| formula | space group | case | experimental value | method | remark | result |
|---|---|---|---|---|---|---|
| Ag2 Ba2 F2 S1 Te1 | P4mm | - | - | r²SCAN | without LO-TO splitting | highest optical phonon frequency at Γ 272 cm⁻¹ |
| Fe1 Na1 O8 Tc2 | C2/m | - | - | r2SCAN+U | - | atomic volume 14.8 Å³ per atom |
| F8 Mn4 O1 | Cc | - | - | r2SCAN+U | - | elastic constant C46 -0.7 GPa |
| Br4 Cl2 Se1 Tl2 | I4/mmm | - | - | r2SCAN+rVV10 | - | splitting of the top two valence bands 0.00 eV |
| BaMgAg2In2 | P-3m1 | - | - | r²SCAN | - | principal component of the electric field gradient at the barium site -4.44 ×10²¹ V/m²; EFG asymmetry (Ba) 0.00; magnitude of e²qQ/h at the Ba site 25.4 MHz; frequency of the uppermost Ba NQR line 12.7 MHz; principal component of the electric field gradient at the magnesium site 0.72 ×10²¹ V/m²; EFG asymmetry (Mg) 0.00 |
| Ba4 Mo2 O12 Tc1 | R-3m | - | - | r2SCAN+U | - | stabilisation energy of spiral magnetic order with respect to the lowest-energy collinear order 0.9 meV per magnetic atom; spin-spiral wavelength λ 18 angstrom; deviation from collinearity of the nearest mutually rotated spins in the spin spiral 60 °; spin-spiral rotation angle per unit length 205 ° per nm |
| S4 Tb1 Tm1 | Cm | - | - | r2SCAN shifted to the HSE06 gap | - | b-axis refractive index at 589 nm 2.43; refractive index n for 589 nm light polarised at 29° to the c axis 2.49; index of refraction at 24° to the a-axis for a wavelength of 589 nm 2.87 |
| Cr1 Si2 | Fddd | - | Cr1 Si2 (P6222): bulk modulus 172 GPa (single crystal) | r²SCAN | - | wavenumber shift per unit pressure of the highest-lying mode 3.7 cm-1/GPa; mode gamma of the highest-energy phonon 1.55; γ_min for phonon modes with ω ≥ 50 cm-1 1.25; K0 215 GPa |
| Ag2 In1 Sr2 | C2/c | - | - | r²SCAN | - | average Bader charge of Sr 1.32 e; average Bader charge of Ag -0.90 e; average Bader charge of In -0.84 e |
| TeSe2 | R-3m | electrons | - | r2SCAN with spin–orbit coupling | The undoped crystal's own electrons and holes change the coefficient by 10 μV/K or more up to 10¹⁸ per cm³ at 300 K, up to 10¹⁹ at 600 K and up to 10¹⁹ at 900 K, and the second set's often at heavier doping and lower temperature too. Those values hang on the gap, and on giving electrons and holes the same relaxation time. r2SCAN usually makes a gap too narrow. HSE06 gives these bands a gap of 0.25 eV | peak thermoelectric power factor per relaxation time at 300 K for a thermopower magnitude of 100 μV/K or more 1.1 ×10¹⁰ W/(m K² s); peak thermoelectric power factor per relaxation time at 600 K for a thermopower magnitude of 100 μV/K or more 22 ×10¹⁰ W/(m K² s) |
| Ba3 Bi2 S1 Sr1 | Immm | - | - | r²SCAN | - | r2SCAN gap without SOC 0.87 eV |
| BeSnAsP | I212121 | at 300 K | - | r²SCAN | - | cubic anharmonic force as a percentage of the harmonic force at classical thermal displacements 16; four-phonon percentage of the total scattering rate of heat-carrying phonons 6; percent of lattice heat conduction due to interband phonon tunneling 0.00 |
| Mg1 Mn1 S4 V1 | Imm2 | at 300 K | - | r²SCAN | metallic, and in good metals electrons carry most of the heat; the lattice part leaves out scattering by electrons, so may be too high | lattice contribution to the thermal conductivity parallel to a 5.2 W/m·K; LTC along the b-axis 4.8 W/m·K; lattice thermal conductivity κl in the c direction 5.3 W/m·K |
| Al2 C2 Ta1 Ti3 | P3m1 | - | - | r²SCAN | - | temperature coefficient of resistivity at 300 K 0.43 % per K; electrical resistivity at 77 K 1.5 μΩ·cm; lowest 8 nm nanowire resistivity among the three axes at 300 K 30 μΩ·cm; current-weighted average electron MFP ⟨ℓ⟩ at 300 K 11 nm; Drude lifetime τD at T = 300 K 23 fs; electronic thermal conductivity from the Wiedemann–Franz law at 300 K 36 W/m·K |
| MnAmSe3 | Cmcm | - | - | r²SCAN | - | manganese 3d density of states at the Fermi energy per eV per manganese atom 0.20; americium 6d density of states at the Fermi energy per eV per americium atom 0.20; americium 5f density of states at the Fermi energy per eV per americium atom 1.98; selenium 4p density of states at the Fermi energy per eV per selenium atom 0.39 |
| Ag2 Te1 | Pmmn | - | - | r²SCAN | - | ratio of absorption cross-section to particle volume for a small sphere suspended in water at wavelengths of 400 to 700 nm 9.5 μm²/μm³; ratio of absorption cross-section to particle volume for a small sphere suspended in water at wavelengths of 700 to 1350 nm 2.5 μm²/μm³ |
| Fr2TlF4 | I4/mmm | - | - | r²SCAN | - | ratio of absorption cross-section to particle volume for a small sphere suspended in water at wavelengths of 400 to 700 nm 0.38 μm²/μm³; ratio of absorption cross-section to particle volume for a small sphere suspended in water at wavelengths of 700 to 1350 nm 20 μm²/μm³ |
| hexagonal CdTe | - | - | - | PET-MAD-S 1.6+D3(BJ) (machine-learned potential) | - | lowest Γ-point phonon frequency excluding acoustic modes (imaginary reported as negative) 28.85 cm⁻¹ |
| MnPt7 | Cmmm | +0.75% biaxial strain in the (001) plane | - | r²SCAN | - | density of states within about 0.2 eV of the Fermi energy 1.010 states/eV per atom; spin polarization near EF 13.10 %; largest single-site spin moment (m_max) 3.934 μ_B |
| Br2 S2 Zr1 | C2/m | - | - | LDA | doubtful | effective mass of electrons 2.39 m_e |
| Y5P4S | I4/m | - | - | r²SCAN | - | 4d orbital population per Y atom (occupied states) 2.0; 3p orbital population per P atom (occupied states) 4.0; occupied P 3p band center relative to the Fermi level -2.97 eV; 3p orbital population per S atom (occupied states) 4.7; occupied S 3p band center relative to the Fermi level -4.80 eV |
| Cu1 Ga1 Mg1 Ni1 | F-43m | - | - | r²SCAN | - | ratio of absorption cross-section to particle volume for a small sphere suspended in water at wavelengths of 400 to 700 nm 17 μm²/μm³; ratio of absorption cross-section to particle volume for a small sphere suspended in water at wavelengths of 700 to 1350 nm 7.1 μm²/μm³ |
| Sn₀.₇₅₈Zr₀.₂₄₂Se₂ | P-3m1 | disordered solid solution | - | r2SCAN+rVV10 | - | atomic volume 26.4 Å³ per atom |
| Ge1 Ni2 Te5 | P2₁/m | - | - | r2SCAN+rVV10 | - | mass density 7.30 g cm⁻³; formation energy with respect to competing phases 41 meV atom⁻¹; cohesive energy Ec 3.46 eV per atom; Fermi-level density of states 0.47 per eV per atom |
| Au1 In3 K1 | I4mm | - | - | r²SCAN | - | R(450 nm) 59 %; R(550 nm) 61 %; R(633 nm) 64 %; R(650 nm) 65 % |
| Fe1 O8 Sb1 Sr4 | Cmmm | - | - | r2SCAN+U shifted to the HSE06 gap | - | direct absorption onset at α = 1 μm⁻¹ 3.70 eV; theoretical absorption onset energy minus bandgap 0.07 eV; direct absorption onset at α = 10 μm⁻¹ 4.59 eV; direct optical absorption coefficient α at λ = 589 nm 0.00 per μm; theoretical maximum power conversion efficiency of a 0.5 μm thick solar cell from direct absorption 0.4 % |
| gamma-CaSO₄ | P6₂22 | - | CaSO4 (anhydrite, Cmcm): longitudinal speed of sound 5.64 km/s (isotropic polycrystal average), transverse speed of sound 3.126 km/s | r²SCAN | - | B/G 1.77; longitudinal acoustic velocity 6.74 km s⁻¹; transverse acoustic velocity 3.83 km s⁻¹; average sound velocity 4.25 km s⁻¹; Debye temperature θD 517 K; theoretical minimum κL 1.3 W/m·K |
| Ag2 Ge1 In2 S6 | Cc | - | - | r²SCAN | signs depend on the cell's orientation | d32 (SHG) 7.18 pm/V; d11 (SHG) 6.02 pm/V; d13 (SHG) -5.91 pm/V; d31 (SHG) 3.60 pm/V; d33 (SHG) -2.07 pm/V; d12 (SHG) 1.90 pm/V |
| Hf2 Mg1 Ti1 | P4/mmm | - | - | r²SCAN | - | atomic volume 21.0 Å³ per atom |
| Cd1 Te2 Zn1 | Cm | - | - | r2SCAN+rVV10 | - | vibrational Helmholtz free energy at 50 K 19 meV atom⁻¹; vibrational Helmholtz free energy at 100 K 12 meV atom⁻¹; vibrational Helmholtz free energy at 200 K -17 meV atom⁻¹; vibrational Helmholtz free energy at 298 K -58 meV atom⁻¹; vibrational Helmholtz free energy at 600 K -227 meV atom⁻¹; vibrational Helmholtz free energy at 1000 K -511 meV atom⁻¹ |
| Sb2Po2S | R-3m | start: HSE06 | - | G0W0 from HSE06 with spin-orbit coupling | - | energy margin of the topological classification (G0W0) 0.55 eV; E_inv (G0W0, negative for inverted bands) -0.73 eV; lasting inversion energy from one-shot GW -0.55 eV |
| Fe2 Ni1 | Cmcm | - | - | r²SCAN | - | Im ε_inter at ħω = 3 eV 14; Im ε_inter at ħω = 5 eV 5.2 |